* ClNO$_6$ (space group C2/c): r²SCAN+rVV10 average electron effective mass 37.00 m_e
* NaPtRhSi (space group Cmcm): r2SCAN meta-GGA magnetic moment 0.00 μ_B/atom
* calcium tellurate (space group Pbcn), 300 K: r2SCAN meta-GGA a-axis lattice thermal conductivity of a single 100 nm grain 3.1 W/m-K, grain-interior phonon thermal conductivity parallel to b at 100 nm grain size 2.5 W/m-K, intragranular κ$_{lat}$ along the c axis (grain size 100 nm) 4.9 W/m-K
* Se$_4$Te$_2$TiW$_2$ (space group P3m1): r2SCAN meta-GGA density of states within about 0.2 eV of the Fermi energy 0.294 states/eV per atom
* titanium dioxide (space group I4$_1$/amd), Mn diffusing interstitially, anatase, q=+3, unpaired electrons: 4: HSE06 hybrid DFT 3D migration barrier 1.01 eV
* BiMgO$_6$Sc$_2$ (space group R3): r2SCAN meta-GGA in-plane electron effective mass m*$_{ab}$ 4.4 m_e, electron effective mass along the c axis 33 m_e
* Sr$_4$Te$_3$ (space group R$\bar{3}$m): r2SCAN meta-GGA mean atomic volume 41.5 Å³/atom
* changoite (Na$_2$Zn(SO$_4$)$_2$·4H$_2$O): r2SCAN meta-GGA energy above the hull (EAH) 0.0 meV/atom, atomization energy per atom 3.94 eV per atom, crystallographic density D$_x$ 2.55 g/cm³
* Au$_2$CuMg$_8$ (space group Immm): r2SCAN meta-GGA imaginary dielectric function ε$_2$ (interband only) at 3 eV 7.9, imaginary dielectric function ε$_2$ (interband only) at 5 eV 1.8
* AlB$_6$Ga$_2$ (space group R$\bar{3}$m): r2SCAN meta-GGA density of states within about 0.4 eV of the Fermi energy 0.133 states/eV per atom, enthalpy of mixing ΔH$_{mix}$ from the P6/mmm end members AlB$_2$ and GaB$_2$ 14.60 meV/atom
* YCeO2I2 (space group P4mm, No. 99): r²SCAN+rVV10 mean atomic volume 24.6 Å³/atom
* CrLiS$_2$ (space group C2/m): optB88-vdW directionally averaged hole effective mass (harmonic mean) 1.556 m_e, maximum local spin moment 2.652 μB [measured: CrLiS2 (phase not stated): ordered moment = 2.26 μB (for Cr, 4.2 K)]
* B$_6$LiSi (space group Cmce): r²SCAN+rVV10 mean atomic volume 8.8 Å³/atom
* chalcopyrite silver aluminum selenide (space group I$\bar{4}$2d): r2SCAN meta-GGA band gap pressure coefficient 52.9 meV/GPa, calculated hydrostatic deformation potential of the gap (dE_g/dlnV) -3.12 eV, calculated rate of change of the minimum vertical gap with the natural logarithm of volume -3.12 eV, bulk modulus −V(∂P/∂V) 59.1 GPa
* AgCs$_2$F$_{12}$Ga$_3$ (space group R$\bar{3}$m): r²SCAN + SOC spin-orbit-induced spin splitting in the valence band 0.00 meV, linear spin-splitting coefficient for holes 0.00 eV Å, conduction-electron spin splitting 0.00 meV, CB spin-splitting coefficient α 0.00 eV Å
* InSSb (space group C2/m), free-standing 2D crystal, 2 ML: HSEsol calculated minimum vertical band gap 2.064 eV
* glassy GeSbTeSe (atomic ratio Ge:Sb:Te:Se = 32:26:28:14): r²SCAN+rVV10 (remark: a learned potential made the glass) dens. 5.536 g/cm³, modulus of elasticity 28.411 GPa, average atomic coordination 3.003, mean bond length ⟨d⟩ 2.692 angstrom, energy of formation 0.024 eV per atom
* selenium (space group P3$_2$21): r²SCAN+rVV10 ΔH$_f$ 0.02 eV per atom [measured: Se (amorphous, vitreous): formation enthalpy = 5 kJ/mol (298 K)]
* As$_4$HfSc$_2$Zr (space group P2/m): r2SCAN meta-GGA reflectivity (450 nm) 40 %, reflectivity (550 nm) 37 %, reflectivity (633 nm) 34 %, reflectivity (650 nm) 34 %
* cadmium cyanamide (01$\bar{1}$2)/zinc thiogallate (100) stack, lattice match 2: r²SCAN+rVV10 ideal work of separation (W$_{sep}$) 0.214 J/m2, minimum atom–atom distance between film and substrate 2.88 angstrom, interface dipole 0.394 eV
* titanium aluminide/4H-SiC(000$\bar{1}$) Schottky junction: r²SCAN with HSE06 band edges (remark: this method failed its lab check) Schottky barrier height for electrons 0.69 eV, Schottky barrier height for holes 2.44 eV
* Ni4NdSi (space group Cmmm, No. 65): r2SCAN meta-GGA elastic stiffness C11 237 GPa, elastic stiffness C12 95.8 GPa, elastic stiffness C13 115 GPa, elastic stiffness C22 256 GPa, elastic stiffness C23 120 GPa, elastic stiffness C33 289 GPa
* Ag$_2$Al$_2$Se$_3$Te (space group C2), mobile electrons: HSE06 + SOC thermoelectric power (TEP) at 600 K with doping of 1e+18 per cubic centimetre -355 μV K⁻¹, thermoelectric power (TEP) at 600 K with doping of 1e+19 per cubic centimetre -171 μV K⁻¹, thermoelectric power (TEP) at 600 K with doping of 1e+20 per cubic centimetre -53 μV K⁻¹
* Br$_2$LaO$_2$Pr (space group P4mm): r²SCAN+rVV10 electron effective mass m$_n$* (density of states) 0.75 m_e, effective density of states for electrons at T = 300 K 1.6e+19 per cm³, ΔE to next CB 0.62 eV, effective hole mass 1.4 m_e, valence-band density-of-states effective mass 2.5 m_e, valence band effective density of states N$_v$ at 300 K 9.8e+19 per cm³
* Mn7Sb10O18Br8 (space group P-1): r²SCAN+U+rVV10 mean atomic volume 19.3 Å³/atom [measured: volume = 19.50 Å³/atom (293 K, diffraction)]
* GeW$_3$ (space group Pm$\bar{3}$n): DFT (PBEsol) Poisson's ratio (Voigt–Reuss–Hill average) 0.299, aggregate compressional wave velocity V$_P$ 5.185 km/s, polycrystalline transverse sound velocity 2.777 km/s, θ$_D$ from the mean sound velocity 373.2 K
* As$_2$Ba$_2$OZn$_2$ (space group C2/m), 300 K: r2SCAN meta-GGA cubic force at classical thermal amplitudes (% of harmonic) 23, percentage contribution of four-phonon processes to the scattering of heat-carrying phonons 10, 100 × κ$_C$/(κ$_P$ + κ$_C$) 5
* O$_9$Sr$_2$V$_3$ (space group P2$_1$/c): r²SCAN+U and HSE06 clamped-ion dielectric permittivity ε(∞) 3.86, ionic part of the relative permittivity 9.53, refractive index 1.96, birefringence 0.042, sub-gap reflectivity R 0.106, α$_{el}$ 21.6 Å³ per formula unit
* BaNb$_5$O$_8$ (space group P4/m), (110) face, top layer O (out of NbO$_2$), then NbO (out of NbO$_2$), NbO$_2$ and BaNb: r2SCAN meta-GGA tensile surface stress τ averaged over in-plane directions 1.5 N/m
* BaAu$_2$O$_4$(110)/magnesium titanate (0001) stack: r²SCAN+rVV10 ideal work of separation (W$_{sep}$) 1.76 J/m2, minimum atom–atom distance between film and substrate 1.92 angstrom, interface dipole 1.54 eV
* Ba6IrCu (space group R-3): r2SCAN meta-GGA mean atomic volume 50.3 Å³/atom
* FeGaRu$_2$ (space group Fm$\bar{3}$m): r2SCAN meta-GGA volume-normalised absorption cross-section of a small spherical particle in water over 400–700 nm 9.6 μm²/μm³, volume-normalised absorption cross-section of a small spherical particle in water over 700–1350 nm 3.4 μm²/μm³